First-principles data

Q: What does PET-OMAD-S (machine-learned potential) give for MgLaCu2 (space group P63/mmc, no. 194)?
A: The lowest optical phonon at the zone centre (negative if imaginary) is 56.55 cm⁻¹, the mean linear thermal expansion coefficient at 300 K is 18.64 10⁻⁶/K, the mean Grüneisen parameter at 300 K is 1.775, the heat capacity at constant pressure at 300 K is 99.16 J/(mol K) and the entropy at 298.15 K is 163.40 J/(mol K).

Q: What does r²SCAN give for La3Zn2Al4 (space group C2/m, no. 12)?
A: The energy above hull is 38 meV/atom, the cohesive energy is 3.70 eV/atom, the states at Fermi level is 0.58 per eV per atom, the unenhanced Sommerfeld coefficient is 12.33 mJ/(mol K²) and the density is 4.97 g/cm³.

Q: What does PBEsol+DMFT give for TiMgGa (space group P63/mmc, no. 194)?
A: The electronic heat capacity coefficient γ is 4.761 mJ/(mol K²).

Q: What does r²SCAN give for Zr2Be2Al (space group P4/mbm)?
A: The energy above hull is 0.0 meV/atom, the cohesive energy is 4.88 eV/atom, the states at Fermi level is 0.53 per eV per atom, the unenhanced Sommerfeld coefficient is 6.20 mJ/(mol K²) and the density is 4.77 g/cm³.

Q: What does r²SCAN give for Sr2ZnAl3 (space group Pmm2, no. 25)?
A: The energy above hull is 54 meV/atom, the cohesive energy is 2.89 eV/atom, the states at Fermi level is 0.46 per eV per atom, the unenhanced Sommerfeld coefficient is 6.48 mJ/(mol K²) and the density is 3.38 g/cm³.

Task: estimate the r²SCAN result for pyrite-type PdSb2.
Answer: energy above hull 0.0 meV/atom, cohesive energy 3.41 eV/atom, states at Fermi level 0.29 per eV per atom, unenhanced Sommerfeld coefficient 2.07 mJ/(mol K²), density 8.37 g/cm³ and formation energy with spin-orbit coupling -0.341 eV/atom
When PdSb2 (Pa-3) is measured, the density is 8.625 g/cm³ (pyrite, 298 K).

Task: estimate the r²SCAN result for Pt3Al5Si (space group C2/c, no. 15).
Answer: energy above hull 10 meV/atom, cohesive energy 5.32 eV/atom, states at Fermi level 0.36 per eV per atom, unenhanced Sommerfeld coefficient 7.56 mJ/(mol K²), density 8.20 g/cm³ and formation energy with spin-orbit coupling -0.911 eV/atom

Task: estimate the r²SCAN result for LiEu4B3N6 (space group Im-3m, no. 229).
Answer: energy above hull 0.0 meV/atom, cohesive energy 5.39 eV/atom, states at Fermi level 0.10 per eV per atom, unenhanced Sommerfeld coefficient 3.4 mJ/(mol K²) and density 6.18 g/cm³
In experiments on it, the density is 5.93 g/cm³ (cubic, X-ray density).

Q: What does r²SCAN give for Sr3In4Ga2 (space group C2/m)?
A: The energy above hull is 74 meV/atom, the cohesive energy is 2.84 eV/atom, the states at Fermi level is 0.33 per eV per atom, the unenhanced Sommerfeld coefficient is 7.02 mJ/(mol K²) and the density is 5.53 g/cm³.

Task: estimate the r²SCAN result for Hf2TiNi4Ge4 (space group Immm).
Answer: energy above hull 36 meV/atom, cohesive energy 5.34 eV/atom, states at Fermi level 0.28 per eV per atom, unenhanced Sommerfeld coefficient 7.2 mJ/(mol K²), density 9.75 g/cm³ and formation energy with spin-orbit coupling -0.654 eV/atom

Q: What does r²SCAN give for β-Hf?
A: The energy above hull is 208 meV/atom, the cohesive energy is 6.15 eV/atom, the states at Fermi level is 1.79 per eV per atom, the unenhanced Sommerfeld coefficient is 4.21 mJ/(mol K²), the density is 13.38 g/cm³ and the formation energy with spin-orbit coupling is 0.208 eV/atom.
In experiments on it, the density is 12.61 g/cm³ (bcc, 2273 K). In experiments on Hf (P63/mmc), the cohesive energy is 619 kJ/mol (0 K) and the Sommerfeld coefficient is 2.16 mJ/(mol K²) (normal state, critically selected value, low-temperature calorimetry).

Task: estimate the r²SCAN result for EuPaN2 (space group R-3m, no. 166).
Answer: energy above hull 0.0 meV/atom, cohesive energy 6.21 eV/atom, states at Fermi level 0.33 per eV per atom, unenhanced Sommerfeld coefficient 3.08 mJ/(mol K²), density 10.58 g/cm³ and formation energy with spin-orbit coupling -1.703 eV/atom

Q: What does PBEsol+DMFT give for Sr2HfNiO6 (space group P4/mmm, no. 123) (-1.5% biaxial strain in the (110) plane)?
A: The electronic heat capacity coefficient γ is 3.96 mJ/(mol K²).

Q: What does PBEsol give for FeSi (space group Pm-3m, no. 221) (at 12 GPa)?
A: The mean linear thermal expansion coefficient at 300 K is 7.159 10⁻⁶/K, the mean Grüneisen parameter at 300 K is 1.945, the heat capacity at constant pressure at 300 K is 41.42 J/(mol K) and the entropy at 298.15 K is 35.36 J/(mol K).
Experimentally, FeSi (P213) at ambient pressure has a linear thermal expansion coefficient of 13 10⁻⁶/K (298 K) and a heat capacity of 48.18 J/(mol K) (single crystal, 297.99 K, adiabatic calorimetry). Experimentally, FeSi (ε, P213) at ambient pressure has a standard entropy of 11 cal/(mol K) (298 K).

Q: What does r²SCAN give for Co0.55W0.15B0.3 metallic glass (remark: a learned potential made the glass)?
A: The vibrational entropy at 300 K is 2.86 k_B per atom and the zero-point energy is 54.2 meV/atom.

Q: What does r2SCAN+rVV10 give for a-Si0.67La0.19Ti0.14O1.905 (remark: a learned potential made the glass)?
A: The vibrational entropy at 300 K is 2.02 k_B per atom and the zero-point energy is 91.5 meV/atom.

Q: What does PBEsol+DMFT give for RuNiPt4 (space group Amm2)?
A: The electronic heat capacity coefficient γ is 32.850 mJ/(mol K²).

Q: What does PBEsol+DMFT give for Hf4NbGa3 (space group I4/mmm, no. 139)?
A: The electronic heat capacity coefficient γ is 5.944 mJ/(mol K²).

Task: estimate the r²SCAN result for La4Ni2Ag (space group Cmcm).
Answer: energy above hull 70 meV/atom, cohesive energy 4.16 eV/atom, states at Fermi level 0.80 per eV per atom, unenhanced Sommerfeld coefficient 13.16 mJ/(mol K²) and density 6.57 g/cm³

Q: What does PBEsol+DMFT at 600 K with a fixed double counting give for MgTi5N6 (space group C2/m)?
A: The magnetic ions' share of the states at the poorer edge of the gap by DMFT, taken as 0 if there is no gap or a wide band sets it is 0.00 % and the electronic heat capacity coefficient by DMFT is 12 mJ/(mol K²).

Task: estimate the PBEsol result for rock-salt InN (space group Fm-3m).
Answer: mean linear thermal expansion coefficient at 300 K 11.27 10⁻⁶/K, mean Grüneisen parameter at 300 K 2.154, heat capacity at constant pressure at 300 K 43.46 J/(mol K) and entropy at 298.15 K 48.20 J/(mol K)
When InN (P63mc) is measured, the heat capacity is 41.2 J/(mol K) (298 K) and the standard entropy is 10.4 cal/(mol K) (298.15 K). When InN (wurtzite, P63mc) is measured, the linear thermal expansion coefficient is 3.8 10⁻⁶/K (298 K).

Q: What does r²SCAN give for Hf3MnNi12 (space group P4/mmm, no. 123)?
A: The energy above hull is 33 meV/atom, the cohesive energy is 5.28 eV/atom, the states at Fermi level is 0.28 per eV per atom, the unenhanced Sommerfeld coefficient is 10.6 mJ/(mol K²), the density is 10.96 g/cm³ and the formation energy with spin-orbit coupling is -0.399 eV/atom.

Task: estimate the r2SCAN+U result for BiNi2BP2O10 (space group P21/m, no. 11).
Answer: vibrational entropy (50 K) 16 J/(mol K), vibrational entropy (100 K) 62 J/(mol K), vibrational entropy (200 K) 163 J/(mol K), vibrational entropy (298 K) 254 J/(mol K), vibrational entropy (600 K) 467 J/(mol K) and vibrational entropy (1000 K) 651 J/(mol K)

Task: estimate the PBEsol+DMFT result for TiWO4 (space group Pnc2, no. 30).
Answer: electronic heat capacity coefficient γ 9.876 mJ/(mol K²)

Task: estimate the PBEsol+DMFT result for Ni2AuIn (space group P4/mmm, no. 123).
Answer: electronic heat capacity coefficient γ 6.244 mJ/(mol K²)

Q: What does r²SCAN give for BiRuTe (space group P21/c, no. 14)?
A: The vibrational entropy (50 K) is 12.0 J/(mol K), the vibrational entropy (100 K) is 39.0 J/(mol K), the vibrational entropy (200 K) is 81.0 J/(mol K), the vibrational entropy (298 K) is 108.9 J/(mol K), the vibrational entropy (600 K) is 159.9 J/(mol K) and the vibrational entropy (1000 K) is 197.7 J/(mol K).

Task: estimate the PBEsol+DMFT result for ZrNiGe (space group Pnma, no. 62) (+2% uniaxial strain along [010], other dimensions held).
Answer: electronic heat capacity coefficient γ 2.154 mJ/(mol K²)

Q: What does r²SCAN give for Hf2ZrSnN (space group Cmcm, no. 63)?
A: The energy above hull is 49 meV/atom, the cohesive energy is 6.34 eV/atom, the states at Fermi level is 0.46 per eV per atom, the unenhanced Sommerfeld coefficient is 5.40 mJ/(mol K²), the density is 10.85 g/cm³ and the formation energy with spin-orbit coupling is -1.050 eV/atom.

Q: What does r²SCAN give for Ag2Zn4Al3 (space group C2/m, no. 12)?
A: The energy above hull is 59 meV/atom, the cohesive energy is 2.46 eV/atom, the states at Fermi level is 0.28 per eV per atom, the unenhanced Sommerfeld coefficient is 5.94 mJ/(mol K²) and the density is 6.55 g/cm³.

Q: What does r²SCAN give for La2Al2Ge (space group Cmcm, no. 63)?
A: The energy above hull is 2 meV/atom, the cohesive energy is 4.51 eV/atom, the states at Fermi level is 0.40 per eV per atom, the unenhanced Sommerfeld coefficient is 4.75 mJ/(mol K²) and the density is 5.19 g/cm³.

Q: What does PBEsol+DMFT give for Nb2WHfO8 (space group Cmmm, no. 65) (on the lattice of Nb2WTiO8)?
A: The electronic heat capacity coefficient γ is 23.15 mJ/(mol K²).

Task: estimate the r2SCAN, harmonic, at constant volume result for CsPaO3 (space group Pm-3m, no. 221).
Answer: harmonic heat capacity at 298 K by r2SCAN 110.0 J/(mol K)